At the DFT-HSE06 level, cubic perovskite PbRbCl3 (space group Pm-3m) shows a calculated least direct gap of 2.83 eV, a density of 3.61 g/cm³ and an energy above competing phases of 40 meV/atom.
According to DFT-r2SCAN, InAuLi2 (space group F-43m) has a density of 7.96 g/cm³, a cohesive energy of 2.77 eV/atom and a states at Fermi level of 0.29 per eV per atom.
According to DFT-PBEsol, D022-Ga3Ti has a density of 7.018 g/cm³, a mean distance to the nearest neighbour of 2.649 Å, a lattice constant a of 3.746 Å, a lattice constant c of 8.670 Å and a mean distance from the Ga site to its 12 nearest neighbours of 2.793 Å. In the lab, it shows a = 3.79 Å (TiAl3 type (DO22)).
At the DFT-PBE level, FeBaAs2 (space group P2_1/m) shows a density of 5.94 g/cm³, an energy above competing phases of 51 meV/atom, a cohesive energy of 3.81 eV/atom and a states at Fermi level of 0.19 per eV per atom.
According to DFT-PBEsol, K2AlNbO5 (space group P-6m2) has a volume of 15.3 Å³ per atom.
According to DFT-r2SCAN, Al11Re2W2 (space group P-1) has a formation energy of -0.27 eV per atom.
At the r2SCAN+U level, V3O4 (space group Imma) shows a volume of 10.8 Å³ per atom.
According to DFT (LDA), a sheet of InSbSTe2 has a lowest optical phonon at the zone centre (negative if imaginary) of 13.84 cm⁻¹.
At the r2SCAN+rVV10, averaged at 300 K level, alpha-TeI shows a mean hole mass of 1.85 mₑ.
At the DFT-PBEsol level, ZnIr4B3 (space group Pmmm) shows a density of 15.32 g/cm³ and a states at Fermi level of 0.31 per eV per atom.
At the DFT-r2SCAN level, bcc Li shows a density of states within about 0.2 eV of the Fermi level of 0.437 states/eV per atom, a mean Fermi velocity of 9.320 10⁵ m/s, a Drude plasma energy (mean over directions) of 6.956 eV and a resistivity times mean free path, ρλ (mean over directions) of 9.684 10⁻¹⁶ Ω m². In the lab, Li (Im-3m) shows a plasma energy of 6.4 eV (Drude fit to optical data).
At the DFT-r2SCAN level, SnLi8O6 (space group R-3) shows a hole mass in the heaviest direction of 6.00 mₑ, a holes' distance to the next band at their edge of 0.22 eV, an electrons' least distance to the next band, among the states near their edge of 3.50 eV and a holes' least distance to the next band, among the states near their edge of 0.00 eV.
According to DFT-PBE, GaIn2Cu3O6 (space group C2/m) has a volume of 13.4 Å³ per atom.
According to r2SCAN+rVV10, NbOF3 (space group Fmmm) has a volume of 13.3 Å³ per atom.
According to MACE-MPA-0 (machine-learned potential), ZrHfBSi (space group P4/mmm) has a lowest optical phonon at the zone centre (negative if imaginary) of 91.85 cm⁻¹.
At the DFT-PBEsol level, LiBC (space group P6_3/mmc) (+0.5% uniaxial strain parallel to [1-100]) shows a volume of 7.6 Å³ per atom.
At the DFT-r2SCAN level, PtCu2W (space group P4/mmm) shows a formation energy of 0.33 eV per atom.
According to DFT-HSE06, CrVO4-type VInO4 has a calculated band gap of 4.71 eV.
At the DFT (LDA) level, IrRhPt2 (space group P3m1) shows a density of states within about 0.2 eV of the Fermi level of 1.409 states/eV per atom and a mean Fermi velocity of 3.550 10⁵ m/s.
According to rVV10, PdSiGe (space group I-4m2) has a calculated band gap of 0.00 eV.
According to DFT-PBEsol, ScAsTe (space group P4/nmm) has a phonon-limited resistivity at 300 K of 30.4 μΩ cm.
At the DFT-r2SCAN level, BeZr2 (space group I4/mcm) shows a formation energy of -0.08 eV per atom.
According to TPSS, Ti3AlGe (space group Pm-3m) has a volume of 19.9 Å³ per atom.
According to r2SCAN+D4, kyawthuite (BiSbO4) (space group C2/c) has a density of 8.43 g/cm³ and an energy above competing phases of -78 meV/atom.
At the DFT-PBEsol level, Al2GaScN4 (space group P4mm) shows an elastic constant C13 of 154.0 GPa, an elastic constant C33 of 391.0 GPa, an elastic constant C44 of 213.2 GPa, a Poisson's ratio (Hill average) of 0.202, a longitudinal speed of sound in a polycrystal of 9.616 km/s and a transverse speed of sound in a polycrystal of 5.876 km/s.
At the PBE+D3(BJ) level, a sheet of Sc2Te3 (space group R-3m) (2 layers thick) shows a cleavage energy of 0.45 J/m².
According to DFT-r2SCAN, GdGaH (space group Cmcm) has a density of 7.73 g/cm³, an energy above competing phases of 33 meV/atom, a cohesive energy of 3.77 eV/atom and a states at Fermi level of 0.34 per eV per atom.
At the DFT-r2SCAN level, MgHfF6 (space group R-3) shows a density of 4.37 g/cm³, an energy above competing phases of -10 meV/atom and a cohesive energy of 5.66 eV/atom.
According to DFT-PBEsol, BN (space group F-43m) (+1.2% uniaxial strain parallel to [110]) has a lowest optical phonon at the zone centre (negative if imaginary) of 1021 cm⁻¹, a mean lattice thermal conductivity at 300 K of 830.3 W/(m K) and a mean lattice thermal conductivity at 300 K with a single isotope of each element of 1747 W/(m K). Experiment gives unstrained BN (zinc blende, F-43m) a thermal conductivity of 7.4 W/(cm K) (300 K, highest experimentally achieved).
According to r2SCAN+U, Mn2ZnO4 (space group I4_1/amd) has a density of 5.24 g/cm³ and an energy above competing phases of -23 meV/atom. In experiments on it, the density is 5.23 g/cm³ (hetaerolite, calculated from X-ray cell).
At the PBE+D3 level, As3Se4I (space group R3m) shows a formation energy of -0.14 eV per atom.
According to r2SCAN+rVV10, NaRb2SbCl6 (space group Fm-3m) has a formation energy of -1.80 eV per atom.